Within DFT (r2SCAN), La2Be2SiO7 (space group P-421m) is found to have a calculated band gap of 5.3 eV. Within hybrid DFT (HSE06), FeRu3O6 (space group Cmmm) is found to have a calculated band gap of 0.0 eV. Within PBEsol0, Ga4GeAs2Se (space group I-42m) is found to have a calculated band gap of 2.0 eV. Within DFT (r2SCAN), Ba5Pd6 (space group Cmmm) is found to have a calculated band gap of 0.0 eV. Within DFT (r2SCAN), Ce2Co3Si5 (space group Ibam) is found to have a calculated band gap of 0.0 eV. C10H8BI2N2 (space group P-1) was studied in HISS, where its calculated band gap equals 0.0 eV. AgGaSe2 (space group P-4m2) was studied in hybrid DFT (HSE06), where its calculated band gap equals 0.9 eV. As measured, AgGaSe2 (I-42d) has a band gap of 1.8 eV (powder, optical band gap). Within hybrid DFT (HSE06), ZnMn2Ti3(PO4)6 (space group R3) is found to have a calculated band gap of 3.7 eV. Within DFT (r2SCAN), BaHf2F11 (space group Ibam) is found to have a calculated band gap of 0.0 eV. Ni11Mn2O13 (space group P-1) was studied in r2SCAN+U, where its calculated band gap equals 2.5 eV. Within DFT (r2SCAN), Y8S7 (space group Fm-3m) is found to have a calculated band gap of 0.0 eV. Within hybrid DFT (HSE06), RbK2LaBr6 (space group R3) (-0.5% biaxial strain parallel to (0001)) is found to have a calculated band gap of 5.8 eV. Within DFT (r2SCAN), NiPd2Pt2 (space group I4/mmm) is found to have a calculated band gap of 0.0 eV. Within DFT (r2SCAN), Ba2Au2Al6Ge3 (space group I4mm) is found to have a calculated band gap of 0.0 eV. Ca3Al2O6 (space group R-3c) was studied in hybrid DFT (HSE06), where its calculated band gap equals 5.2 eV. Within hybrid DFT (HSE06), SrCaZr2O6 (space group Pmn21) is found to have a calculated band gap of 5.5 eV. the Mg2AgGaSe4(100) surface (space group I-42m) (film 11.9 angstroms in thickness) was studied in HISS, where its calculated band gap equals 2.3 eV. Within hybrid DFT (HSE06), KCaUCl6 (space group P-31c) is found to have a calculated band gap of 3.3 eV. ScGaHfO5 (space group Pnma) was studied in DFT (r2SCAN), where its calculated band gap equals 4.2 eV. Sn6H12N3OP (space group R3m) was studied in r2SCAN+D3(BJ), where its calculated band gap equals 2.4 eV. CsErS2 (space group P63/mmc) was studied in r2SCAN+rVV10 (remark: 4f levels left out), where its calculated band gap equals 2.5 eV. CrPSe3 (space group Pnma) was studied in hybrid DFT (HSE06), where its calculated band gap equals 0.7 eV. Within MGGAC, SnGeSi7C3 (space group Cm) is found to have a calculated band gap of 0.0 eV. Y4S3O4 (space group Amm2) (at 4.5 GPa) was studied in r2SCAN50, where its calculated band gap equals 5.9 eV. PdGe3Te4 (space group Imm2) was studied in hybrid DFT (HSE06), where its calculated band gap equals 0.0 eV. Within HISS, Mg2Zn5O7 (space group R3m) is found to have a calculated band gap of 3.7 eV. the CoAsO4(110) surface (space group Imma) (film 8.0 angstroms in thickness) was studied in HSE12, where its calculated band gap equals 4.2 eV. Tl3PaTe4 (space group Cmmm) was studied in hybrid DFT (HSE06), where its calculated band gap equals 0.6 eV. Within hybrid DFT (HSE06), Na2SrThS4 (space group P2/m) is found to have a calculated band gap of 3.2 eV. Within r2SCAN+rVV10, TiRhCu4 (space group F-43m) is found to have a calculated band gap of 0.0 eV. Na4H2O2BrCl (space group Pm) was studied in SCAN0, where its calculated band gap equals 6.1 eV. Sr2CaBN3 (space group P4/mmm) was studied in GW (G0W0@r2SCAN), where its calculated band gap equals 2.0 eV.